First-principles data

r²SCAN+U gives Cu3Co3O8 (C2/m) a shear modulus of 84.3 GPa and a Young's modulus of 222 GPa. DFT (r2SCAN) gives tetragonal Mn3Sr2Sb2O2 (I4/mmm) a quadrupole coupling size (Sb) of 17.6 MHz, a highest NQR line (Sb) of 5.02 MHz, a field gradient Vzz (O) of 4.30 ×10²¹ V/m², a field gradient's asymmetry (O) of 0.49, a quadrupole coupling size (O) of 2.66 MHz and a highest NQR line (O) of 0.765 MHz. r²SCAN+rVV10 gives MnP-type FeAs a largest atomic moment of 1.94 μB, a magnetisation of 0.00 T, a size of the spin polarisation at Fermi level of 0.00 % and a lead of parallel spins over the best other order of -153 meV per magnetic atom. When it is measured, the ordered moment is 0.5 μB (orthorhombic MnP-type, powder, for Fe, 12 K, neutron diffraction). DFT (r2SCAN) predicts that tetragonal Al2CuRh4Fe (P4/mmm) has a colour CIELAB (L*) of 80, a colour CIELAB (a*) of 0.00, a colour CIELAB (b*) of 2 and a colour CIELAB (C*) of 2. r²SCAN+rVV10, against HSE06's band edges predicts that a germanium substitutional on selenium (GeSe) in triclinic ordered Sb2Se2.625S0.375 (P-1) has a defect's donor level, below the conduction-band bottom of 0.81 eV, a defect's acceptor level, above the valence-band top of 0.98 eV, a defect's deepest level, from the nearer band edge of 0.67 eV, a peak of the defect's emission of 0.38 eV and a defect's classical barrier to capture of 0.10 eV. r²SCAN with HSE06 band edges gives BAs(001) covered by NbRh (remark: this method failed its lab check) an electron barrier of 1.30 eV and a hole barrier of 0.46 eV. r²SCAN+rVV10 predicts that monoclinic RhAuF6 (C2/m) has an electron mass within layers of 0.89 m_e, an electron density of states mass of 4.3 m_e, an effective density of conduction states at 300 K of 2.2e+20 per cm³, a distance to the next conduction band of 2.28 eV, a hole mass of 5.1 m_e and a hole mass within layers of 3.6 m_e. r²SCAN+U+rVV10 shifted to the HSE06 gap gives triclinic VSn2CsBr8 (P-1) a calculated onset above band gap of 0.17 eV, an onset of direct absorption at 10 per μm of 4.29 eV, a direct absorption at 589 nm of 5.8 per μm and an efficiency of an ideal solar cell 0.5 μm thick by direct absorption of 17.0 %. HSE06 + SOC gives p-type conduction in monoclinic Sr5BaS6 (C2/m) a Seebeck coefficient at 600 K (doping 1e+18 per cm³) of 663 μV/K, a Seebeck coefficient at 600 K (doping 1e+19 per cm³) of 465 μV/K, a Seebeck coefficient at 600 K (doping 1e+20 per cm³) of 276 μV/K and a Seebeck coefficient at 600 K (doping 1e+21 per cm³) of 126 μV/K. DFT (r2SCAN) gives IrPtIn2 (P4/mmm) a mean interband ε2 from 800 to 2500 nm of 18. DFT (r2SCAN) gives tetragonal BiIn3Au4Sr2 (P-4m2) a volume of 25.9 Å³ per atom. DFT (r2SCAN) predicts that Sr2Zn4Sn3Ge (P-4m2) has an electrons per atom (filled shells, Ge 4s) of 1.8, a band centre from the Fermi level (filled shells, Ge 4s) of -8.20 eV, an electrons per atom (filled shells, Ge 4p) of 3.4 and a band centre from the Fermi level (filled shells, Ge 4p) of -2.97 eV.